r2SCAN gives Ta3Nb (Cmcm, #63) a formation energy from the elements of 0.0 eV/atom.

r2SCAN gives Sc2Pd2Bi (P4/mbm, #127) a N(E_F) with SOC of 0.58 per eV per atom.

PBEsol predicts that NaMoCl6 (R-3) (+2% uniaxial strain along [0001]) has an average DOS within approximately ±0.2 eV of the Fermi level of 0.683 states/eV per atom, a spin polarization near the Fermi level of 99.40 %, a maximum spin magnetic moment on a single atom of 0.729 μ_B, an E_strain of 0.489 meV atom⁻¹ and a stress along the uniaxial loading direction (positive for tension) of 0.308 GPa.

r²SCAN+U and HSE06 predicts that Ca2CrO3(PO4) (Cm, #8) has an electronic dielectric constant of 3.04, an ionic dielectric constant of 6.10, a refractive index (RI) of 1.74, a n_max − n_min of 0.042, a sub-gap reflectivity R of 0.073 and an electronic polarisability of 14.7 Å³ per formula unit.

r²SCAN+rVV10 gives the Gd2O3(110) (Ia-3)/MgSe2(110) (Pa-3) interface a work of separation W_sep of 1.09 J m-2, a shortest interatomic distance across the interface of 1.92 angstrom and an interface dipole (ID) of -2.09 eV.

r²SCAN+U predicts that GaMoO3 (C2/c, #15) has a phonon contribution to the Helmholtz free energy (T = 50 K) of 69 meV atom⁻¹, a phonon contribution to the Helmholtz free energy (T = 100 K) of 68 meV atom⁻¹, a phonon contribution to the Helmholtz free energy (T = 200 K) of 59 meV atom⁻¹, a phonon contribution to the Helmholtz free energy (T = 298 K) of 44 meV atom⁻¹, a phonon contribution to the Helmholtz free energy (T = 600 K) of -40 meV atom⁻¹ and a phonon contribution to the Helmholtz free energy (T = 1000 K) of -206 meV atom⁻¹.

r2SCAN predicts that ZrPd5Al4 (P4/mmm) has a DOS(E_F) of 0.42 per eV per atom.

SCAN gives CaZrP2O8 (P-3m1) a formation energy from the elements of -3.1 eV/atom.

r2SCAN gives CeNi2P2 (I4/mmm, #139) a ħω_p (intraband, unscreened) of 2.66 eV, a lowest bare plasma energy over all polarisations of 2.49 eV, a lowest plasmon excitation energy of 16.88 eV, a Q_LSP (−ε′/ε″) at 633 nm of 0.19, an absorptance averaged over the solar spectrum in the opaque limit of 46 % and a visible light transmittance of a 10 nm film of 33 %.

r²SCAN+rVV10 gives the (001) aluminum oxychloride surface (Pmmn, #59) (top layer Cl, then Al, from the bulk band edges) a CBM depth below vacuum of 1.6 eV.

r²SCAN shifted to the HSE06 gap gives SrInAlF6 (P312, #149) a static index of refraction (electronic only) of 1.54, an electronic dielectric constant of 2.38, a n(589 nm) of 1.57, an optical birefringence (λ → ∞) of 0.020, a birefringence at 589 nm of 0.023 and an Abbe number of 27.

r2SCAN gives Y2Zn3Si (Pmm2) a Re(ε) at 633 nm of -4.2 and an ε_2 at 633 nm of 11.

r2SCAN predicts that a substitutional tellurium impurity at the aluminum site in Al2MgO4 glass (averaged over sites, E_F = E_VBM, μ_Te from trigonal Te, μ_Al from fcc Al) (remark: the same calculation in HSE06 failed its lab check; a learned potential made the glass) has a defect formation energy E_f in the +3 charge state of 4.63 eV, a defect formation energy E_f in the +2 charge state of 5.07 eV, a defect formation energy E_f in the +1 charge state of 5.15 eV and a defect formation energy E_f in the 0 charge state of 8.11 eV.

PBEsol gives TaZnSi2 (P4/mmm, #123) (same cell size and shape as TaZnAl2) (remark: doubtful) an average Fermi velocity of 5.222 10⁵ m/s.

r²SCAN+rVV10 gives ScOCl (Pmmn) a max. phonon frequency of 677 cm-1, a highest zone-center longitudinal optical phonon frequency of 672 cm-1, a DOS-weighted average phonon frequency ω_av of 301 cm-1, a first-moment Debye temperature of 578 K, a maximum phonon gap of 0 cm-1 and a ZPE of 56.0 meV atom⁻¹.

r2SCAN gives Ca4Pt2Ag (R-3m, #166) an average Bader charge of Ca of 1.32 e, an average Bader charge of Pt of -2.21 e and an average Bader charge of Ag of -0.86 e.

HSE06+SOC gives p-type carriers in Na3TlO2 (Pnma, #62) an absolute Seebeck coefficient S(T = 600 K) at doping level N = 1e+18 cm⁻³ of 758 uV/K, an absolute Seebeck coefficient S(T = 600 K) at doping level N = 1e+19 cm⁻³ of 559 uV/K, an absolute Seebeck coefficient S(T = 600 K) at doping level N = 1e+20 cm⁻³ of 361 uV/K and an absolute Seebeck coefficient S(T = 600 K) at doping level N = 1e+21 cm⁻³ of 164 uV/K.

r2SCAN predicts that Ca5TaN5 (Pbcm, #57) has an averaged Ca self-IFC of 123 N/m, an averaged Ta self-IFC of 650 N/m and an averaged N self-IFC of 185 N/m.

r2SCAN predicts that LaGa2Si2 (P-3m1, #164) (remark: metallic, and in good metals electrons carry most of the heat) has an electronic heat conductivity λ_e at 300 K by the Wiedemann–Franz–Lorenz law of 19 W m-1 K-1, a Pugh's ratio B/G of 2.27, a longitudinal wave velocity of 4.76 km/s, a transverse sound velocity of 2.51 km/s, a mean sound velocity v_m of 2.81 km/s, a Debye temperature T_D of 299 K and a κ_ph,min of 0.70 W m-1 K-1.

LAK gives LaMnFeGe2 (I-4m2, #119) a magnetic moment per atom of 1.3 μB per atom.

r²SCAN+rVV10 predicts that AgI4 (P1, #1) has a cohesive energy of the solid of 1.89 eV/atom, a mass per unit volume of 5.29 g/cm^3 and a formation enthalpy with spin-orbit coupling of -0.084 eV/atom.

r²SCAN+rVV10 predicts that the TiSi2(010) (Cmcm)/Pb2ZrTiO6(110) (I4mm) [perovskite (100)] interface has a shortest interatomic distance across the interface of 1.99 angstrom and an interface dipole (ID) of 0.13 eV.

SevenNet-l3i5+D3(BJ) (machine-learned potential) predicts that cubic sodium selenoantimonate has a V/N of 24 A^3/atom. Measurements on Na3SbSe4 (I-43m) find a volume of 26.38 Å³/atom (diffraction).

r²SCAN+rVV10 predicts that SrHfTe3 (C2, #5) has an E_hull of 96 meV atom⁻¹, a cohesive energy of the solid of 4.54 eV/atom, a mass per unit volume of 5.96 g/cm^3 and a formation enthalpy with spin-orbit coupling of -1.302 eV/atom.